First-principles data

| compound | space group | case | method | remark | result | experimental value |
|---|---|---|---|---|---|---|
| elpasolite Rb2NaGaF6 | - | - | r²SCAN | - | vibrational free energy (50 K) 42 meV/atom; vibrational free energy (100 K) 39 meV/atom; vibrational free energy (200 K) 24 meV/atom; vibrational free energy (298 K) -1 meV/atom; vibrational free energy (600 K) -119 meV/atom; vibrational free energy (1000 K) -333 meV/atom | - |
| Y2Rh7P4 | #31 | - | r²SCAN | - | mean Bader charge (Y) 1.82 e; mean Bader charge (Rh) -0.34 e; mean Bader charge (P) -0.31 e | - |
| Th3P4-type trizirconium tetranitride | - | carbon-for-nitrogen substitution | r²SCAN with HSE06 band edges | - | transition level above valence band (+1/-1) 0.75 eV; transition level below conduction band (+1/-1) 0.81 eV | - |
| CaLa2Ag9 | #166 | - | r²SCAN | - | interband ε2 (0.5 eV) 111; interband ε2 (0.75 eV) 68; interband ε2 (1 eV) 44; interband ε2 (1.25 eV) 36; interband ε2 (1.5 eV) 24; interband ε2 (2 eV) 12 | - |
| Sc3OsC4 | Immm | - | r²SCAN | - | bulk modulus 203 GPa | - |
| Ba3Fe4O9 | #204 | - | r²SCAN+U, by a search for non-collinear orders | - | net moment with spins free to turn 0.00 μB per formula unit | - |
| CuAl2(SeO3)4 | P21/c | - | r²SCAN+U+rVV10 | - | energy above hull 5 meV/atom; density 4.20 g/cm³ | - |
| YCr2Mo5O12 | R3 | - | r²SCAN+U | the magnetic order is undecided | largest atomic moment 2.43 μB; magnetisation 0.00 T; lead of parallel spins over the best other order -151 meV per magnetic atom | - |
| Sc4NbV3Ir8Sb8 | #5 | - | r²SCAN | - | energy of formation -0.84 eV per atom | - |
| CsMg2Cd2P3 | P4mm | - | r²SCAN | doubtful: two programs disagree under PBEsol | mean electron mass 0.32 electron masses | - |
| MgMnIrPt | #216 | - | PBEsol+DMFT | not the ground state | largest lasting moment of a d shell in the paramagnet 3.866 μB; largest instantaneous moment of a d shell 3.979 μB | - |
| TlBaVF6 | #156 | - | HSE06 | - | theoretical band gap 3.63 eV | - |
| Ti2CuBi3 | #115 | - | r²SCAN | - | permittivity at 633 nm (ε1) 12; permittivity at 633 nm (ε2) 25 | - |
| La2Pt2Si | #71 | - | r²SCAN | - | unscreened plasma energy of free electrons 3.07 eV; least unscreened plasma energy over polarisations 2.51 eV; lowest plasmon 12.68 eV; sunlight absorbed by an opaque piece 46 %; daylight through a 10 nm film 27 %; width of hyperbolic range 0.00 eV | - |
| NaSbTe2 | #166 | - | r²SCAN+rVV10 | - | theoretical least direct gap 1.24 eV; theoretical band gap with spin-orbit coupling 0.80 eV | NaSbTe2 (alloy, Fm-3m): band gap = 0.47 eV |
| Ti4V2C3As3 | #15 | - | r²SCAN | - | energy of formation -0.89 eV per atom | - |